Calculated properties

DFT (r2SCAN) predicts that Ti5Ga4 in P6_3/mcm, No. 193 (biaxially strained by -2.4% in the (0001) plane, cell otherwise fixed) has a density of states within about 0.4 eV of the Fermi level of 0.932 states/eV per atom and a mean in-plane stress, positive in tension of -8.855 GPa.
r2SCAN+rVV10 predicts that Li2MgPd3In2 in Pm, No. 6 has a net moment of 0.00 μB per atom.
r2SCAN+rVV10 predicts that KNaSe2S in P2_1, No. 4 (remark: without LO-TO splitting) has a top optical phonon of 357 cm⁻¹.
AM05 predicts that AlBN2 in P3m1, No. 156 (P = 4 GPa) has a static permittivity of 10.0.
DFT (PBE) predicts that TaNbC2 in R-3m has a density of 11.00 g/cm³, an energy above competing phases of 7 meV/atom, a cohesive energy of 8.29 eV/atom and a states at Fermi level of 0.35 per eV per atom.
DFT (PBEsol) predicts that GeS in R3m, No. 160 has a volume of 19.3 Å³ per atom. In experiments on GeS (Pnma), the volume is 20.54 Å³/atom (diffraction).
VASP (PBEsol with hybrid band edges) gives Si–45% Ge alloy with boron doping of 10^19.87 cm⁻³, grown at 900 °C under a hydrogen partial pressure of 10^0 bar and post-annealed at 625 °C (remark: an upper limit) a log10 of the compensating charge per cm³ of 12.
the study of a defect in DD-RSH-CAM (on r2SCAN+rVV10's structures) gives interstitial H in Ca3PCl3 in Pm-3m an interstitial hydrogen's donor level below the conduction-band bottom, by DD-RSH-CAM of 1.54 eV, a defect's acceptor level by DD-RSH-CAM, above the valence-band top of 2.18 eV and a defect's deepest level by DD-RSH-CAM, from the nearer band edge of 1.54 eV.
phonons alone in r2SCAN, at 300 K gives blue gold (AuIn2) a mean free path of electrons at 300 K in r2SCAN of 15.3 nm.
DFT (PBEsol) gives Mg2La in Fd-3m, No. 227 a resistivity at 300 K of 63.7 μΩ cm.
r2SCAN+rVV10 predicts that the (21-30) surface of OsB2 in P63/mmc has a work function of 5.35 eV.
r2SCAN+rVV10 gives Ca2MgSb2 in P-3m1, No. 164 an energy of formation of -0.85 eV per atom.
DFT (r2SCAN) predicts that NaSc(SO4)2 in C2/m, No. 12 has a density of 2.75 g/cm³, an energy above competing phases of 1 meV/atom and a cohesive energy of 4.98 eV/atom.
DFT (PBEsol) gives ordered CsI0.75Cl0.25 in Im-3m, No. 229 a bulk modulus of 14 GPa.
MACE-MPA-0 (machine-learned potential) predicts that TaRuCN in P3m1 has an energy of formation of -0.17 eV per atom.
DFT (PBEsol) gives cubic BaTiO3 in Pm-3m, No. 221 (uniaxially strained by +0.5% along [110]) a calculated band gap of 1.77 eV. When unstrained BaTiO3 (Pm-3m) is measured, the band gap is 3.41 eV (thermal gap from high-temperature equilibrium conductivity (above 600 C), conductivity minimum vs PO2).
HSE06@PBE predicts that hexagonal GeSb4Te7 in P-3m1 (remark: doubtful: the step to a band edge, which was taken from another method's bands, may not hold here) has a calculated band gap of 0.27 eV. When GeSb4Te7 (amorphous) is measured, the optical gap is 0.5 eV (film, optical transmission).
DFT (r2SCAN) gives Li3Ge2Si4N9 in Cm an energy of formation of -1.01 eV per atom.
DFT (r2SCAN) gives Ta3In in Pm-3n a volume of 18.6 Å³ per atom.
DFT (PBEsol) gives wurtzite ZnSe in P63mc a calculated band gap of 1.27 eV. As measured, ZnSe (P63mc) has a band gap of 2.83 eV (wurtzite, 300 K, direct).
DFT (PBEsol) gives hexagonal VB2 a resistivity times mean free path, ρλ (in the basal plane) of 7.592 10⁻¹⁶ Ω m² and a resistivity times mean free path, ρλ (along c) of 6.315 10⁻¹⁶ Ω m².
DFT (r2SCAN) predicts that Hf3Co2PdSn3 in P-62m, No. 189 has a shear modulus of 71 GPa and a Young's modulus of 183 GPa.
HSE06+D3 predicts that HgBeF2 in Fd-3m, No. 227 has a calculated least direct gap of 2.75 eV and a density of 7.90 g/cm³.
r2SCAN+rVV10 gives Fe2BrF5 in Cmmm, No. 65 a calculated least direct gap of 1.54 eV.
r2SCAN+U gives Cs2CrCl4 in Cmce (remark: the magnetic order is undecided) a largest atomic moment of 3.48 μB, a magnetisation of 0.21 T and a lead of parallel spins over the best other order of 0.0 meV per magnetic atom.
GW (G₀W₀@PBE) gives rock-salt CsF in Fm-3m, No. 225 (P = 4 GPa) a calculated band gap of 8.30 eV. As measured, CsF (Fm-3m) at ambient pressure has a band gap of 9.9 eV.
hybrid DFT (HSE06) predicts that Ir3AsS4 in Cc has a calculated least direct gap of 1.77 eV.
DFT (PBEsol) gives the (010) surface plane of ordered PtS0.5Se1.5 in Cm, No. 8 (3.7 Å thick film) a surface electron affinity of 4.27 eV.
DFT (r2SCAN) gives ZrW2 in Fd-3m, No. 227 an electron-phonon coupling constant λ of 0.207 and an electrons' mean free path at 300 K of 15.87 nm.
hybrid DFT (HSE06) gives K2NaSb in F-43m, No. 216 a calculated least direct gap of 1.44 eV.
DFT (PBE) gives Cs2TeSeO8 in I-4m2, No. 119 (remark: doubtful: it includes the strain energy of another functional's geometry) an energy of formation of -0.71 eV per atom.
DFT (r2SCAN) gives Cs2Au in Cmcm, No. 63 a net moment of 0.00 μB per atom.